First-principles data

DFT-r2SCAN run on La3Ga2Al4 (space group C2/m) finished: compression modulus = 67 GPa
r2SCAN+rVV10 run on orthorhombic WF6 finished: compression modulus = 15 GPa
SevenNet-0 (machine-learned potential) run on SrNi2B2N (space group I4/mmm) finished: compression modulus = 168 GPa
DFT-r2SCAN run on Sr3Zr2O5S2 (space group Cmc2_1) finished: compression modulus = 98 GPa
DFT-r2SCAN run on Pb3In2Te3I2 (space group Cmcm) finished: compression modulus = 16 GPa
PET-OMat-S (machine-learned potential) run on LuTaC2 (space group R-3m) finished: compression modulus = 221 GPa
DFT-PBEsol run on WMnRuAl (space group F-43m) finished: compression modulus = 272 GPa
DFT-r2SCAN run on La4MgAg5 (space group P4/mmm) finished: compression modulus = 54 GPa
DFT-r2SCAN run on Zr3Fe4As4 (space group Pm) finished: compression modulus = 118 GPa
DFT-r2SCAN run on Sr3Al11 (space group Immm) finished: compression modulus = 56 GPa
r2SCAN+D4 run on Bi2As2O5S (space group P-1) finished: compression modulus = 39 GPa
PET-MAD-S 1.6 (machine-learned potential) run on Mg5Pt3 (space group Cmmm) finished: compression modulus = 88 GPa
DFT-r2SCAN run on MoMnAs2 (space group P2_1/m) finished: compression modulus = 107 GPa
r2SCAN+rVV10 run on Y6PtSb2 (space group P-62m) finished: compression modulus = 70 GPa
MACE-MPA-0 (machine-learned potential) run on RuPd4CoSi3 (space group Amm2) finished: compression modulus = 194 GPa
DFT-r2SCAN run on Fe5B2P (space group I4/mcm) finished: compression modulus = 205 GPa
DFT-HSE06 run on Zr2ReRh (space group P4/mmm) finished: compression modulus = 193 GPa
DFT-r2SCAN run on Ti2Ni3Si (space group P6_3/mmc) finished: compression modulus = 198 GPa
r2SCAN+rVV10 run on 2H-MoSe2 finished: compression modulus = 48 GPa; vs experiment: bulk modulus = 45.7 GPa (2H, high-pressure X-ray diffraction)
DFT-r2SCAN run on Fe3Ni8 (space group C2/m) finished: compression modulus = 208 GPa
r2SCAN+U run on Na4MnO4 (space group P-1) finished: compression modulus = 59 GPa
r2SCAN+U+rVV10 run on MnFe3In4O12 (space group C2/c) finished: compression modulus = 184 GPa
DFT-r2SCAN run on Mg2Ir5GaB2 (space group P4/mbm) finished: compression modulus = 237 GPa
PET-MAD-S 1.6 (machine-learned potential) run on PtPd2Cd (space group P4/mmm) finished: compression modulus = 156 GPa
DFT-r2SCAN run on Sc4Co3Zn (space group P4/mmm) finished: compression modulus = 86 GPa
DFT-r2SCAN run on Fe3Co2Rh (space group P4/mmm) finished: compression modulus = 202 GPa
DFT-PBEsol run on MgAu2ZnIn (space group P3m1) finished: compression modulus = 92 GPa
optPBE-vdW run on TiSnS2Te2 (space group P3m1) finished: compression modulus = 27 GPa
DFT-r2SCAN run on BaCa2Ag2Sn2 (space group R-3m) finished: compression modulus = 39 GPa
DFT-r2SCAN run on Zr2Pd2Ag (space group I4/mmm) finished: compression modulus = 137 GPa
DFT-r2SCAN run on HfBe (space group Cmcm) finished: compression modulus = 122 GPa
r2SCAN+rVV10 run on Nb4KrF22 (space group P-1) finished: compression modulus = 12 GPa